1. Ba6BrI3Pd2 (No. 12): r²SCAN+rVV10 V/N 40 Å³ per atom
2. Cd3K2Te4 (No. 62): r²SCAN+rVV10 V/N 35 Å³ per atom
3. alpha-zirconium (No. 194), treated as non-magnetic: r2SCAN V/N 24 Å³ per atom [lab value: Zr (P63/mmc): volume = 23.28 Å³/atom (diffraction)]
4. Ba2AuAlO4 (P4/mmm): r2SCAN V/N 16 Å³ per atom
5. Ca2TaIr4Ge3 (P-4m2): r2SCAN V/N 18 Å³ per atom
6. Ba5P3 (R-3m), no spin: r²SCAN+rVV10 V/N 46 Å³ per atom
7. AgGaTe2 (I4/mcm): r2SCAN V/N 27 Å³ per atom [lab value: AgGaTe2 (I-42d): volume = 29.51 Å³/atom (diffraction)]
8. Mg3Pd2Pt (No. 123): r²SCAN+SOC V/N 16 Å³ per atom
9. Zr4WZn3 (P4/mmm): r2SCAN V/N 19 Å³ per atom
10. Y2Pt3In5 (Cmc21): r2SCAN V/N 22 Å³ per atom
11. BaBiK (No. 189): PBEsol V/N 41 Å³ per atom
12. Np5PS4 (No. 87): r2SCAN V/N 23 Å³ per atom
13. Cu2NiW (No. 139): SevenNet-0 (machine-learned potential) V/N 13 Å³ per atom
14. BaCoFeP2 (No. 119): HSE06 V/N 17 Å³ per atom
15. B19 IrMo (No. 51): r2SCAN V/N 15 Å³ per atom [lab value: volume = 14.64 Å³/atom (diffraction)]
16. Pt3SSe2Te3 (No. 156): rev-vdW-DF2 V/N 22 Å³ per atom
17. PtSSe (No. 10), P2/m chemical order, 58% hetero-pairs: HSE06+D3 V/N 20 Å³ per atom
18. CoIrLa8Pd2 (No. 10): r2SCAN V/N 32 Å³ per atom
19. Ga5RhZr3 (No. 189): r2SCAN V/N 17 Å³ per atom
20. Be5Zn7P8 (P-4m2): r2SCAN V/N 16 Å³ per atom
21. barium thioaluminate (BaAl2S4) (No. 97): PET-MAD-S 1.6 (machine-learned potential) V/N 26 Å³ per atom
22. GaInO3 (No. 148): r2SCAN V/N 11 Å³ per atom [lab value: GaInO3 (P63/mmc): volume = 11.42 Å³/atom (diffraction)]
23. LiNi3O4 (No. 12): r²SCAN+U V/N 9 Å³ per atom
24. CaCdSn2O6 (Imm2): PBEsol V/N 12 Å³ per atom